Calculated properties

PBEsol+D3(BJ) run on Sb2Se3 (space group Pnma), 2D sheet, 2-layer stack finished: VBM depth below vacuum = 5.02 eV [experiment: Sb2Se3 (orthorhombic, Pbnm setting, Pnma): surface ionisation energy 5.13 eV ((100) face, XPS valence band edge and secondary electron cut-off)]
DFT (PBE) run on cubic ScN, (110) facet, 9.6 Å thick finished: VBM depth below vacuum = 3.41 eV
HSE06 hybrid DFT run on Mg6SiSn2 (space group Immm), (001) facet, 21.0 Å thick finished: VBM depth below vacuum = 4.16 eV
r2SCAN meta-GGA run on MoS2, 2D sheet, under an in-plane biaxial strain of +2.4% finished: VBM depth below vacuum = 5.95 eV
PBE+D3(BJ) run on Sn2SSe3 (space group Pm), 2D sheet, 2-layer stack (remark: doubtful) finished: VBM depth below vacuum = 6.08 eV
optB86b-vdW run on MoW2S3Se3 (space group Cm), 2D sheet, number of layers: 1 (remark: doubtful) finished: VBM depth below vacuum = 5.71 eV
DFT (PBEsol) run on Al3GaO6 (space group R-3), (11-20) facet, 4.9 Å thick finished: VBM depth below vacuum = 7.37 eV
r2SCAN+D3(BJ) run on In2SeS (space group R3m), 2D sheet, 2-layer stack finished: VBM depth below vacuum = 6.00 eV